DFT results

Calculations on Sr3MgGe5O14 (P321) with HSE06 hybrid DFT yield a calculated band gap of 4.8 eV.

With r2SCAN meta-GGA, we obtain for IrBiP (P2_1/c) a calculated band gap of 0.2 eV.

Calculations on Na3Ca2AmO6 (C2/m) with HSE06 hybrid DFT yield a calculated band gap of 3.0 eV.

With HSE12s, we obtain for CuPbSeTe (Pmn2_1) a calculated band gap of 0.0 eV.

With HSE06 hybrid DFT, we obtain for Al3GaO6 (Pc) (uniaxially strained by +2% along [010], zero transverse strain) a calculated band gap of 6.1 eV. When Al3GaO6 (alloy, R-3c) is measured, the band gap is 7.88 eV (film, XPS energy-loss onset).

Calculations on NaLi23Nb8O32 (Cm) with HSE06 hybrid DFT yield a calculated band gap of 5.7 eV.

With HSE06 hybrid DFT, we obtain for CsSiAsTe (P-43m) a calculated band gap of 2.4 eV.

Calculations on NaAgO2 (P2_1/c) with r2SCAN meta-GGA yield a calculated band gap of 0.8 eV.

Calculations on BiSbO3 (R3c) with HSE06 hybrid DFT yield a calculated band gap of 4.0 eV.

With Hartree-Fock, we obtain for RbSbTe2 (R3m) a calculated band gap of 5.6 eV.

With HSE06 hybrid DFT, we obtain for Ti6TaMoGe4 (C2/m) a calculated band gap of 0.0 eV.

With HSE06 hybrid DFT, we obtain for Ca2SnBr6 (P-31m) a calculated band gap of 3.9 eV.

Calculations on HfCoGa2 (I4mm) with r2SCAN meta-GGA yield a calculated band gap of 0.0 eV.

With GGA-PBEsol, we obtain for KTl3Br4 (Pm-3m) a calculated band gap of 1.8 eV.

With HSE06 hybrid DFT, we obtain for PrAgSn (P6_3mc) (remark: 4f levels left out) a calculated band gap of 0.0 eV.

Calculations on Sr3CaS4 (P4/mmm) with HSE06 hybrid DFT yield a calculated band gap of 3.4 eV.